CoPS<sub>3</sub> (C2/m) / r²SCAN / formation energy from the elements: -0.37 eV/atom
Sr<sub>3</sub>Al<sub>2</sub>O<sub>6</sub> (I4/mmm) / r²SCAN+rVV10 / formation energy from the elements: -3.24 eV/atom [measured: Sr3Al2O6 (Pa-3): formation enthalpy = -3544.7 kJ/mol (298 K)]
Fe2NiZnC (P4/mmm) / GGA-PBEsol / formation energy from the elements: -0.05 eV/atom
NdYSc<sub>2</sub>O<sub>6</sub> (Pm) / r²SCAN / formation energy from the elements: -3.74 eV/atom
Gd5Si3 (P63/mcm) / vdW-DF-cx / formation energy from the elements: -0.71 eV/atom
Na<sub>2</sub>Tl<sub>2</sub>PdO<sub>6</sub> (C2/m) / r²SCAN / formation energy from the elements: -1.02 eV/atom
RbBa<sub>2</sub>NpO<sub>5</sub> (Immm) / r²SCAN+U / formation energy from the elements: -2.95 eV/atom
perovskite HoGaO<sub>3</sub> / r²SCAN / formation energy from the elements: -3.04 eV/atom
Y<sub>2</sub>MgSn<sub>9</sub> (P4/mmm) / r²SCAN / formation energy from the elements: -0.24 eV/atom
Hf<sub>2</sub>Co<sub>3</sub>Fe (R-3m) / GGA-PBEsol / formation energy from the elements: -0.41 eV/atom
AuBi<sub>2</sub> (P-3m1) / r²SCAN+rVV10 / formation energy from the elements: 0.01 eV/atom
Ce2MnN3 (Immm) / r²SCAN / formation energy from the elements: -1.48 eV/atom [measured: formation enthalpy = -928 kJ/mol (oxide-melt drop solution calorimetry)]
Sc2PdAg (Fm-3m) / r²SCAN / formation energy from the elements: -0.60 eV/atom
La<sub>6</sub>Ni<sub>2</sub>Cu (Immm) / r²SCAN / formation energy from the elements: -0.16 eV/atom
BaAu3Si (R3m) / PET-MAD-S 1.6 (machine-learned potential) / formation energy from the elements: -0.60 eV/atom
Ru2Si3 (Pbcn) / r²SCANh / formation energy from the elements: -0.72 eV/atom
LiIrF<sub>6</sub> (R-3) / r²SCAN / formation energy from the elements: -2.09 eV/atom
Ti<sub>20</sub>Si<sub>12</sub>C (P2/m) / r²SCAN / formation energy from the elements: -0.84 eV/atom
tetragonal CePdAl<sub>3</sub> / r²SCAN / formation energy from the elements: -0.71 eV/atom
Mg<sub>3</sub>VO<sub>4</sub> (R-3m) / r²SCAN+U / formation energy from the elements: -2.82 eV/atom
Sc<sub>4</sub>Ir<sub>3</sub>Al (P4/mmm) / r²SCAN / formation energy from the elements: -0.95 eV/atom
Rb<sub>3</sub>In<sub>3</sub>SnO<sub>8</sub> (R-3m) / r²SCAN / formation energy from the elements: -1.80 eV/atom
Ac<sub>2</sub>In(SH)S<sub>4</sub> (Cmc2<sub>1</sub>) / r²SCAN / formation energy from the elements: -1.70 eV/atom
Hf<sub>2</sub>Rh<sub>3</sub> (I4/mmm) / RPA@r²SCAN (remark: doubtful: it includes the strain energy of another functional's geometry) / formation energy from the elements: -0.79 eV/atom